α-lanthanum by AM05 -> isotropic modulus of rigidity 18.2 GPa, isotropic Young's modulus 44.0 GPa, ν (polycrystalline) 0.210, C11 52.1 GPa, C12 17.1 GPa, C13 7.9 GPa; vs experiment: shear modulus 14.3 GPa (dhcp, 300 K), Young's modulus 38 GPa (dhcp), Poisson's ratio 0.29 (polycrystal, 298 K)
Sc2Ir5ZnB2 in #127 by r2SCAN -> Fermi-level DOS including spin-orbit effects 0.27 per eV per atom, cohesive energy per atom with spin-orbit coupling (SOC) 6.21 eV/atom
Be4NiO5 in #31 by r2SCAN+U -> maximum atomic magnetic moment μ_max 1.62 Bohr magnetons, μ_0M_s 0.00 T, energy advantage of parallel spin alignment over the best alternative arrangement -18 meV per magnetic atom
ZnSnCl6 in #149 by r2SCAN -> volume 22.5 Å³ per atom
BaSr3H6Br2 in #8 by PBEsol -> average electronic part of the relative permittivity 4.540, isotropically averaged refractive index n(λ → ∞) 2.131
hungchaoite (MgB4O5(OH)4·7H2O) by r2SCAN+rVV10 -> hydrogen 1s occupation number per atom 0.4, occupied H 1s band center relative to the valence band maximum -6.41 eV, boron 2p occupation number per atom 1.1, occupied B 2p band center relative to the valence band maximum -4.85 eV, oxygen 2p occupation number per atom 5.0, occupied O 2p band center relative to the valence band maximum -3.18 eV
orthorhombic CaZrO3 in Pnma, (010) surface, ending in O over Zr, from the bulk band edges by r2SCAN -> surface IP 6.32 eV
Ca4PtAu(1 0 1) slab in #123, 16.2 Å film by LDA -> work function φ 2.86 eV
Pd4Ag3Zn in #139 by r2SCAN -> partial DOS of Pd 4d states at E_F per eV and Pd atom 0.17, partial DOS of Ag 4d states at E_F per eV and Ag atom 0.056, partial DOS of Zn 3d states at E_F per eV and Zn atom 0.007
amorphous Si51B42K7 oxide by r2SCAN with HSE06's shift (remark: a learned potential made the glass) -> computed Tauc bandgap E_g 7.77 eV, n(633 nm) 1.468
RaPbSn in #156 by r2SCAN shifted to the HSE06 gap -> long-wavelength limit of the optical refractive index n_∞ 7.14, ion-clamped dielectric constant 51.0, refractive index n (λ = 589 nm) 4.08, birefringence in the long-wavelength limit 2.465, 589 nm birefringence 0.774, lowest photon energy with direct absorption coefficient α_dir ≥ 1 μm⁻¹ 0.20 eV
HfNb2 in #139 by r2SCAN -> interband part of Im ε(ω) at a photon energy of 0.5 eV 102, interband part of Im ε(ω) at a photon energy of 0.75 eV 64, interband part of Im ε(ω) at a photon energy of 1 eV 40, interband part of Im ε(ω) at a photon energy of 1.25 eV 23, interband part of Im ε(ω) at a photon energy of 1.5 eV 25, interband part of Im ε(ω) at a photon energy of 2 eV 18
Sm-type lithium by optB86b-vdW -> magnetization M 0.00 μB/atom
Sr2Sn in Pnma, at 600 K by r2SCAN -> phononic part of the thermal conductivity 0.59 W m-1 K-1, isotopically pure lattice thermal conductivity 0.59 W m-1 K-1, κ_ph with boundary scattering for 100 nm grains 0.53 W m-1 K-1, lattice contribution to the thermal diffusivity 0.55 mm²/s, volumetric heat capacity at constant volume 1.08 MJ/(m³ K), anharmonic phonon line width in % of frequency (heat-capacity-weighted average) 4.6
Ni2Pd3 in #15 by r2SCAN -> intraband plasma frequency 4.83 eV, Fermi-surface rms average of v_F 3.71 ×10⁵ m/s, ρ_0 × λ 10.8 ×10⁻¹⁶ Ω m², smallest intraband plasma frequency 4.60 eV, largest intraband plasma frequency 5.17 eV, product of bulk resistivity and mean free path (ρ_0λ) along the optimal axis 10.2 ×10⁻¹⁶ Ω m²
Sr2BN2F in Pnma by r2SCAN -> volume 16.6 Å³ per atom; vs experiment: volume 16.40 Å³/atom (diffraction)